DFT results

Na₄HgBi₂ (R-3m, #166)
functional: r²SCAN+rVV10
valence-band hole effective mass within the ab plane: 0.73 m₀
effective mass of holes in the c direction: 1.1 m₀

ErTaO4 (C2/c)
functional: DD-r²SCANH
remark: 4f levels left out
DD-r2SCANH minimum direct gap minus fundamental gap: 0.15 eV

ZrS₃ (P2₁/m, #11)
functional: revPBE+D3
V/N: 19.6 Å3/atom

Rb₂LaReN₄ (I-4, #82)
functional: DFT-r2SCAN
m*_DOS (electrons): 0.73 m₀
N_c at 300 K: 1.6e+19 cm⁻³
CB1–CB2 separation: 0.84 eV
hole mass: 2.7 m₀
hole density-of-states effective mass: 10 m₀
300 K effective density of valence-band states N_V: 7.9e+20 cm⁻³

Cd₃Y₄Fe₂ (P2/m, #10)
functional: DFT-PBEsol
near-Fermi-level density of states (DOS, window half-width ≈ 0.2 eV): 0.890 states/eV per atom
spin polarisation in the vicinity of the Fermi level: -21.91 %
largest on-site spin moment: 1.492 μB

MnRh4Al3 (Pmmm)
functional: DFT-r2SCAN
imaginary part of the dielectric constant due to interband transitions at 3 eV: 13
imaginary part of the dielectric constant due to interband transitions at 5 eV: 6.2

AlSiS (R-3m), holes
functional: HSE06+SOC
600 K Seebeck coefficient when doped to 1e+18 carriers per cubic centimeter: 584 μV/K
600 K Seebeck coefficient when doped to 1e+19 carriers per cubic centimeter: 386 μV/K
600 K Seebeck coefficient when doped to 1e+20 carriers per cubic centimeter: 190 μV/K
600 K Seebeck coefficient when doped to 1e+21 carriers per cubic centimeter: 31 μV/K

orthorhombic CaZrO3 (Pnma)
functional: a hybrid's calculation of manganese's light (HSE06 ΔSCF on r²SCAN+U's structure, scaled to measurement)
emission energy E_em of Mn²⁺: 1.889 eV